Calculated properties

Cu2SrGeSe2S2 (#152)
functional: r2SCAN
crystallographic density Dx: 4.73 g/cm³
formation energy with respect to competing phases: 14 meV atom⁻¹
cohesive energy per atom: 3.92 eV per atom

Ce4CNH2 (#10)
functional: r2SCAN
nitrogen 2p occupation number per atom: 3.8
occupied N 2p band center relative to the Fermi level: -3.34 eV
hydrogen 1s occupation number per atom: 1.2
occupied H 1s band center relative to the Fermi level: -4.85 eV

Ni2Cu8Au (C2/m)
functional: r2SCAN
Vzz(Ni): -0.49 ×10²¹ V/m²
quadrupole asymmetry parameter for nickel: 0.10
abs(CQ) for Ni: 1.93 MHz
max. NQR freq. (Ni): 0.966 MHz

GaCO3F (#2)
functional: r2SCAN+rVV10
formation enthalpy: -1.9 eV per atom

Mg5Zn2In (I4/mcm)
functional: r2SCAN
bulk resistivity times mean free path along the axis where the product is largest: 13.7 ×10⁻¹⁶ Ω m²

OsFeRbP2 (#119)
functional: r2SCAN
formation enthalpy: -0.5 eV per atom

Sn2Fe3 (#166), biaxially strained by -1.5% in the (0001) plane
functional: MACE-MPA-0 (machine-learned potential)
E(ε) − E(0): 4.900 meV atom⁻¹
average in-plane normal stress (+ tensile, − compressive): -3.437 GPa

C36H22F10 (#2)
functional: r2SCAN+rVV10
electron effective mass along a direction 16° from [100]: 1.3 m_0
electron effective mass along a direction 9° from [10−1]: 4.3 m_0
me* at 8° from the (010) plane normal: 8.1 m_0

VNiO2 (#11), double counting: fixed, bands: r2scan, kelvin: 600
functional: r2SCAN+DMFT at 600 K with a fixed double counting
relative change in resistivity for a tenfold reduction in the assumed scattering rate: 14 %
κel (DMFT, PM phase, T = 600 K): 4.7 W m⁻¹ K⁻¹

MgHfZr2N4 (P2/m)
functional: r2SCAN
unscreened Drude ħω_p: 5.78 eV
unscreened plasma energy (minimum over polarisation directions): 5.18 eV
lowest plasmon frequency: 2.43 eV
spectral width of the transmission window above the plasmon: 0.58 eV
Q_LSP (−ε′/ε″) at 633 nm: 0.90
solar absorptance αs (opaque): 39 %

AlNb (#123)
functional: r2SCAN
distance between nearest aluminum atoms: 2.83 angstrom
distance between nearest niobium atoms: 2.83 angstrom

PtRh2LaB (#123)
functional: r2SCAN
quadrupole asymmetry parameter for boron: 0.00

GeSbTe (Pnna)
functional: r2SCAN and r2SCAN+rVV10
total (electronic + ionic) dielectric constant: 15

SnAg4La5 (#123)
functional: r2SCAN
magnetic polarization J: 0.028 T
spin polarization of the density of states at the Fermi level: 15 %

C5H4CoNO3P (#14)
functional: r2SCAN+rVV10
magnetic polarization J: 0.11 T

ordered Sr2AsCl0.5Br0.5 (#1)
functional: r2SCAN
CBM effective mass: 0.45 m_0

Ag6Se2ClF (#146)
functional: r2SCAN shifted to the HSE06 gap
long-wavelength refractive index: 2.97
ε_inf: 8.82
refractive index at a wavelength of 589 nm: 3.14
optical birefringence (λ → ∞): 0.124
birefringence value (Δn) at λ = 589 nm: 0.482
optical absorption edge at 1 μm⁻¹ (direct transitions only): 1.64 eV

MgAgAs-type SnAuSc, interstitial Au
functional: DD-RSH-CAM
acceptor ionization energy (0/-1): 0.03 eV
(0/-1) defect level below the bottom of the conduction band: 0.09 eV

C39H31NO4S (P1)
functional: HSE06
calculated direct band gap: 3.27 eV
calculated Eg^SOC: 3.27 eV

AgTlSe (Pnma), -1.6% biaxial strain in the (010) plane
functional: r2SCAN
volume per atom: 24 A^3/atom
measured: unstrained AgTlSe (Pnma): volume = 25.11 Å³/atom (diffraction)

KTaS5 (P21/c), P on S's site, site 4e at 0.45 0.08 0.05, in the growth that favours it most
functional: r2SCAN with HSE06 band edges
formation energy at the VBM for charge state +1: 1.96 eV
formation energy at the VBM for charge state 0: 2.56 eV
formation energy at the VBM for charge state -1: 3.57 eV

Cr2MoC (1 0 0) (#63), outermost layer Cr2MoC, subsurface Cr2MoC
functional: r2SCAN
isotropic surface stress f (tensile positive): 4.2 N/m

Mg5Pt (Cmcm)
functional: r2SCAN
reflectivity for light of wavelength 450 nm: 79 %
reflectivity for light of wavelength 550 nm: 83 %
reflectivity for light of wavelength 633 nm: 84 %
reflectivity for light of wavelength 650 nm: 84 %

LiAlO2 (P41212)
functional: r2SCAN+D3
a: 5.134 angstrom
c: 6.219 angstrom
measured: a = 5.17, c = 6.295 Å (diffraction)

La2MgAl7 (P-4m2), (112) surface
functional: r2SCAN
vacuum work function: 4.0 eV

InGaSb2(100) [zincblende (110)] with a BaAl2Te4(100) overlayer
functional: r2SCAN+rVV10
work per unit area to separate the interface into two free surfaces: 0.22 J m⁻²
minimum interfacial distance: 2.88 angstrom
interface dipole Δ: -0.44 eV

ordered Mg0.25Zn0.75O (#26)
functional: r2SCAN+rVV10
crystallographic density Dx: 5.03 g/cm³
formation energy with respect to competing phases: 34 meV atom⁻¹
cohesive energy per atom: 4.24 eV per atom

InPt2Ce2 (#127)
functional: r2SCAN
formation enthalpy: -1.1 eV per atom

RaCrS2 (P4/nmm), +4.5% biaxial strain in the (001) plane, other dimensions held
functional: HSE06
total magnetic moment per atom: 1.0 μB/atom

K3CaNp2O9 (P3m1)
functional: r2SCAN+U
Vzz(Ca): -0.35 ×10²¹ V/m²
quadrupole asymmetry parameter for calcium: 0.00
abs(CQ) for Ca: 0.343 MHz
max. NQR freq. (Ca): 0.074 MHz

chromium tetraboride (#58)
functional: r2SCAN
11 component of the elastic stiffness tensor in Voigt notation: 591 GPa
12 component of the elastic stiffness tensor in Voigt notation: 73.1 GPa
13 component of the elastic stiffness tensor in Voigt notation: 108 GPa
22 component of the elastic stiffness tensor in Voigt notation: 933 GPa
23 component of the elastic stiffness tensor in Voigt notation: 96.4 GPa
33 component of the elastic stiffness tensor in Voigt notation: 520 GPa

Mg3SrO4 (#65)
functional: vdW-DF-cx
volume per atom: 12 A^3/atom